WO3 (P21/c), interstitial O / hybrid DFT (HSE06) (remark: further charges may be stable) / trap level Et − Ev (2+/0): 1.53 eV / trap depth Ec − Et (2+/0): 1.54 eV / trap level Et − Ev (0/-): 2.58 eV / trap depth Ec − Et (0/-): 0.50 eV / trap level Et − Ev (-/2-): 2.64 eV / trap depth Ec − Et (-/2-): 0.43 eV
orthorhombic NaClO4 (Cmcm) / DFT (r2SCAN) / E_f: -0.7 eV/atom [measured: formation enthalpy -383.3 kJ/mol, or -0.6621 eV/atom (298 K)]
CsEr2Ag3Te5 (No. 63) / r2SCAN+rVV10 / average volume per atom: 31 Å³/atom [measured: volume 30.75 Å³/atom (293 K, diffraction)]
Ir2Al3 (I4/mmm) / vdW-DF-cx / average volume per atom: 14 Å³/atom
beta-GaS (P63/mmc), +2% uniaxial strain along [11-20] / r2SCAN+D3(BJ) (remark: without LO-TO splitting) / maximum zone-center phonon frequency (no LO-TO splitting): 362 cm⁻¹ [measured: unstrained GaS (β, P63/mmc): highest zone-centre phonon 357.6 cm⁻¹ (298 K, A1g mode, Raman)]
MnTaMoIr (No. 216) / DFT (r2SCAN) (remark: doubtful) / Debye temperature from elastic constants: 377.4 K
BaSr3Zn2 (No. 99), uniaxial strain ∥ [001]: -1% / DFT (PBEsol) / lowest zone-center optical phonon frequency (negative if imaginary): 33.67 cm⁻¹
HfTi6Sn4(01-12) surface (No. 166), Sn-terminated, with 2 Ti beneath / DFT (r2SCAN) / E_vac − EF: 4.3 eV
AlAsO4 (P3121) / hybrid DFT (HSE06) / theoretical lowest direct bandgap: 6.35 eV / theoretical Eg^SOC: 6.28 eV
Sc2ZrTiCu8 (No. 139), same cell size and shape as Sc2ZrTiAg8 / HSEsol / DOS within ~0.4 eV of EF: 0.313 states/eV per atom / spin polarization near EF: 1.47 % / maximum local spin moment: 1.123 μ_B
Sr2MnRh3As4 (No. 115) / DFT (r2SCAN) / magnetic moment per atom: 0.0 Bohr magnetons per atom
Cs3K(NO3)2 (No. 164) / DFT (r2SCAN) / shortest N–O distance: 1.34 Å / shortest K–O distance: 2.74 Å / shortest Cs–O distance: 3.10 Å
Pd4PtCu4 (I4/mmm) / DFT (r2SCAN) (remark: metallic, and in good metals electrons carry most of the heat) / Pugh's ratio B/G: 3.32 / longitudinal elastic wave velocity (vl): 4.64 km s⁻¹ / shear wave velocity: 2.15 km s⁻¹ / average sound speed v_avg: 2.42 km s⁻¹ / Debye temp.: 302 K / minimum lattice thermal conductivity: 0.87 W/m-K
KHg5Br11 (No. 12) / r2SCAN+rVV10 / EFG Vzz (K): -1.28 ×10²¹ V/m² / potassium electric field gradient (EFG) asymmetry parameter: 0.52 / modulus of the potassium nuclear quadrupole coupling e²Qq/h: 1.86 MHz / highest zero-field quadrupole resonance frequency of the K nuclei: 0.971 MHz
Sr3Cr2Ge3O12 (No. 230) / r2SCAN+U / averaged Sr self-IFC: 165 N/m / averaged Cr self-IFC: 314 N/m / averaged Ge self-IFC: 537 N/m / averaged O self-IFC: 232 N/m
Ta5Si3/Si(111) Schottky contact, with Ba segregated at the interface / r2SCAN with HSE06 band edges (remark: this method failed its lab check) / n-type SBH: 0.22 eV / p-type SBH: 0.90 eV
La3YO6 (No. 206) / hybrid DFT (HSE06) / theoretical lowest direct bandgap: 4.80 eV / theoretical Eg^SOC: 4.54 eV / volumetric mass density: 5.75 g/cm³ / formation energy with respect to competing phases: 21 meV/atom
RbMgSbSe3 (P21/m) / r2SCAN+rVV10 / theoretical lowest direct bandgap: 1.73 eV / theoretical Eg^SOC: 1.44 eV
HfPdAu2 (No. 59) / DFT (r2SCAN) / Drude plasma frequency: 4.41 eV / square root of the mean-square Fermi velocity: 5.73 ×10⁵ m/s / λ × ρ0: 16.0 ×10⁻¹⁶ Ω m² / plasma frequency along the direction where it is lowest: 3.50 eV / largest principal plasma frequency: 5.17 eV / electrical resistivity times electron mean free path (ρ·λ) for transport along the best axis: 11.4 ×10⁻¹⁶ Ω m²
ThRu2GeSi (No. 107) / DFT (r2SCAN) / EFG Vzz (Th): -34.3 ×10²¹ V/m² / thorium electric field gradient (EFG) asymmetry parameter: 0.00 / modulus of the thorium nuclear quadrupole coupling e²Qq/h: 2578 MHz / highest zero-field quadrupole resonance frequency of the Th nuclei: 774 MHz / EFG Vzz (Ru): -1.78 ×10²¹ V/m² / ruthenium electric field gradient (EFG) asymmetry parameter: 0.75
KAgO (No. 139) / DFT (r2SCAN) / one-dimensional rms displacement of K atoms at 0 K: 0.060 Å / one-dimensional rms displacement of Ag atoms at 0 K: 0.045 Å / one-dimensional rms displacement of O atoms at 0 K: 0.064 Å
Na2S2O7 (No. 2), n-type carriers / r2SCAN with spin–orbit coupling / S at carrier concentration 1e+18 cm⁻³ and T = 300 K: -422 μV K⁻¹ / S at carrier concentration 1e+19 cm⁻³ and T = 300 K: -230 μV K⁻¹ / S at carrier concentration 1e+20 cm⁻³ and T = 300 K: -78 μV K⁻¹
beta-FeSO4(110) surface, O-terminated, with O beneath / r2SCAN+U / atom-projected moment m of the Fe atoms closest to the surface: 3.40 μ_B
Ru3Ir3Co (R3m), (11-20) surface, 6.7 Å film / DFT (r2SCAN) (remark: doubtful) / magnetic moment per atom: 0.3 Bohr magnetons per atom
Mn(HSO4)2·H2O (No. 14) / hybrid DFT (HSE06) / maximum absolute local magnetic moment on Mn (atomic-sphere integration): 4.30 μ_B
PbSb2S4 bilayer / r2SCAN+rVV10 (remark: this method failed a lab check: work of separation) / W_sep: 0.286 J/m2
AgZnPS4 (Pna21) / r2SCAN with spin–orbit coupling / VB spin splitting: 0.00 meV / valence-band spin-splitting strength αv: 0.07 eV Å / magnitude of the conduction-band spin splitting: 0.00 meV
NbMoW2Ru4Co8 (No. 107), 7.5 GPa / DFT (r2SCAN) / DOS within ~0.4 eV of EF: 0.755 states/eV per atom
V3FeAl2C2 (No. 156) / DFT (PBEsol) / DOS within ~0.2 eV of EF: 0.538 states/eV per atom / spin polarization near EF: -12.61 % / maximum local spin moment: 1.389 μ_B
Rb2SrThS4 (No. 10), Rb-on-Sr antisite / r2SCAN+rVV10 with HSE06 band edges (remark: further charges may be stable) / number of unpaired electrons (q = 0): 1 / number of unpaired electrons (q = -1): 0.00
Hf7ZrO16 (P-1) / DFT (r2SCAN) / average QTAIM atomic volume of Hf: 9.8 Å3 / average QTAIM atomic volume of Zr: 9.9 Å3 / average QTAIM atomic volume of O: 12.4 Å3
Na2CdF4 (No. 55) / DFT (r2SCAN) / EFG Vzz (Na): 0.55 ×10²¹ V/m² / sodium electric field gradient (EFG) asymmetry parameter: 0.77 / modulus of the sodium nuclear quadrupole coupling e²Qq/h: 1.39 MHz / highest zero-field quadrupole resonance frequency of the Na nuclei: 0.762 MHz / EFG Vzz (Cd): 5.23 ×10²¹ V/m² / cadmium electric field gradient (EFG) asymmetry parameter: 0.69